Q: What does HLE16 give for MgZnTe2 [Pmn21]?
A: The computed band gap is 2.56 eV.

Q: What does HSE06 give for monoclinic K2Er2PaS6 [C2/m, monoclinic] (remark: 4f levels left out)?
A: The computed band gap is 1.97 eV.

Task: estimate the r2SCAN result for tetragonal WTa6 [I4/mmm, tetragonal].
Answer: computed band gap 0.00 eV

Task: estimate the r2SCANh result for α-SnSe.
Answer: computed band gap 1.45 eV
In experiments on it, the band gap is 0.9 eV (approximate).

Q: What does PBEsol give for tetragonal ZrTiFe2 [P4/mmm, tetragonal]?
A: The computed band gap is 0.00 eV.

Task: estimate the PBEsol+U result for Rb2VCl3F [Immm] (remark: not the ground state).
Answer: computed band gap 2.06 eV

Task: estimate the r2SCAN result for monoclinic La2GaGe [P21/m, monoclinic].
Answer: computed band gap 0.00 eV

Q: What does HSE06+D3(BJ) give for triclinic Au2P2SeS3 [P1, triclinic]?
A: The computed band gap is 0.61 eV.

Q: What does HSE06 give for orthorhombic TaSbO4 [Pnna, orthorhombic]?
A: The computed band gap is 4.18 eV.
Measurements on TaSbO4 (Pna21) find a band gap of 3.7 eV (powder, diffuse reflectance).

Task: estimate the MVS result for tetragonal BaCa3Te4 [P4/mmm, tetragonal].
Answer: computed band gap 2.18 eV

Task: estimate the HSE06 result for Zr2CS MAX phase ((10-10) biaxial strain, ε = -3%).
Answer: computed band gap 0.00 eV
Experiment gives unstrained Zr2CS (211 MAX phase, hexagonal, P63/mmc) a band gap of 0 eV (metallic, no gap).

Q: What does HSE06 give for Be15Al4O21 [P31m]?
A: The computed band gap is 7.43 eV.